Computed values

rev-vdW-DF2 predicts that cubic Ru<sub>2</sub>VGe (ruthenium vanadium germanide) (Fm-3m) has a cell volume per atom of 13 Å³ per atom.
r2SCAN gives monoclinic Sr<sub>2</sub>Hf<sub>3</sub>O<sub>8</sub> (strontium hafnium oxide) (C2/m) a cell volume per atom of 15 Å³ per atom.
r2SCAN predicts that monoclinic LiBa<sub>4</sub>AgRe<sub>2</sub>N<sub>8</sub> (Pm) has a cell volume per atom of 17 Å³ per atom.
r2SCAN+D3(BJ) predicts that hexagonal bismuth selenobromide (P6<sub>3</sub>mc) (+0.75% biaxial strain in the (0001) plane) has a cell volume per atom of 32 Å³ per atom.
r2SCAN gives NbOF (P2/m) a cell volume per atom of 15 Å³ per atom.
r2SCAN+rVV10 predicts that TlAlTe2 (I4/mcm) has a cell volume per atom of 31 Å³ per atom.
r2SCAN gives HfTaCAs (P-6m2) a cell volume per atom of 15 Å³ per atom.
r2SCAN+rVV10 gives FrEuMnSe3 (Cmcm) a cell volume per atom of 32 Å³ per atom.
PBEsol predicts that trigonal ScInAl<sub>2</sub>O<sub>6</sub> (scandium indium aluminum oxide) (P-3m1) has a cell volume per atom of 11 Å³ per atom.
PBEsol predicts that Y2IrNi3 (R-3m) has a cell volume per atom of 15 Å³ per atom.
HSE06 predicts that Cd2OSe (I-42d) (at 4 GPa) has a cell volume per atom of 21 Å³ per atom.
MEAM (force field) gives CrMn2Ni (Fm-3m) (+2.4% biaxial strain in the (001) plane) a cell volume per atom of 12 Å³ per atom.
In experiments on unstrained Co (P63/mmc), the volume is 11.07 Å³/atom (diffraction). PBEsol predicts that hcp cobalt (P6<sub>3</sub>/mmc) (+2% uniaxial strain along [1-100]) has a cell volume per atom of 10 Å³ per atom.
As measured, Ni3P (I-4) has a volume of 10.98 Å³/atom (diffraction). optB88-vdW gives tetragonal trinickel phosphide (I-4) a cell volume per atom of 11 Å³ per atom.
Experimentally, LiBaB9O15 (R-3c) has a volume of 11.37 Å³/atom (293 K, diffraction). B3LYP predicts that rhombohedral LiBaB<sub>9</sub>O<sub>15</sub> (R-3c) has a cell volume per atom of 12 Å³ per atom.
r2SCAN+rVV10 predicts that triclinic KHg<sub>2</sub>SeBr<sub>8</sub> (P-1) has a cell volume per atom of 33 Å³ per atom.